First-principles data

At the r2SCAN meta-GGA level, CuNbPd [P-6m2] shows a field gradient Vzz (Nb) of 2.84 ×10²¹ V/m², a field gradient's asymmetry (Nb) of 0.00, a quadrupole coupling size (Nb) of 22.0 MHz, a highest NQR line (Nb) of 3.66 MHz, a field gradient Vzz (Pd) of 0.14 ×10²¹ V/m² and a field gradient's asymmetry (Pd) of 0.00.
At the r2SCAN meta-GGA level, InPd6Y12 [Im-3] shows an interband ε2 (0.5 eV) of 55, an interband ε2 (0.75 eV) of 40, an interband ε2 (1 eV) of 42, an interband ε2 (1.25 eV) of 36, an interband ε2 (1.5 eV) of 25 and an interband ε2 (2 eV) of 18.
According to PET-OMAD-S (machine-learned potential), Os [P63/mmc] has a shear modulus (Hill average) of 238.3 GPa, a Young's modulus (Hill average) of 592.3 GPa, an elastic constant C11 of 709.8 GPa, an elastic constant C12 of 232.8 GPa, an elastic constant C13 of 191.1 GPa and an elastic constant C33 of 808.1 GPa. In experiments on it, the shear modulus is 275.2 GPa (single crystal, Hill average of measured single-crystal constants), the Young's modulus is 675.2 GPa (single crystal, Hill average of measured single-crystal constants), the C11 is 749.5 GPa (single crystal, 300 K), the C12 is 229.9 GPa (single crystal, 300 K), the C13 is 217.8 GPa (single crystal, 300 K) and the C33 is 819.9 GPa (single crystal, 300 K).
According to r2SCAN meta-GGA, NbCrB4 [P6/mmm] has a permittivity at 633 nm (ε1) of -7.0 and a permittivity at 633 nm (ε2) of 23.
According to r2SCAN meta-GGA, a (011)-oriented surface of AlInNa2Sn4 [P21] (remark: may be polar) has a surface energy of 0.6 J/m².
At the r2SCAN with hybrid band edges level, a-AlO1.29N0.14 in contact with SiGe (remark: a learned potential made the glass; this method failed its lab check) shows an electron barrier of 2.255 eV and a hole barrier of 3.343 eV.
According to r2SCAN+rVV10, Ba6IrO2 [C2/m] has a field gradient's asymmetry (O) of 0.20.
At the r2SCAN+rVV10 with HSE06 band edges level, a V_Si center in Ge2S4Si [P21/c] (growth conditions giving the lowest defect formation energy) (remark: further charges may be stable) shows a formation energy with Fermi level at valence band top (charge +2) of 0.89 eV, a formation energy with Fermi level at valence band top (charge +1) of 1.63 eV, a formation energy with Fermi level at valence band top (charge 0) of 2.36 eV, a formation energy with Fermi level at valence band top (charge -1) of 3.51 eV, a formation energy with Fermi level at valence band top (charge -2) of 4.56 eV and a formation energy with Fermi level at valence band top (charge -4) of 8.03 eV.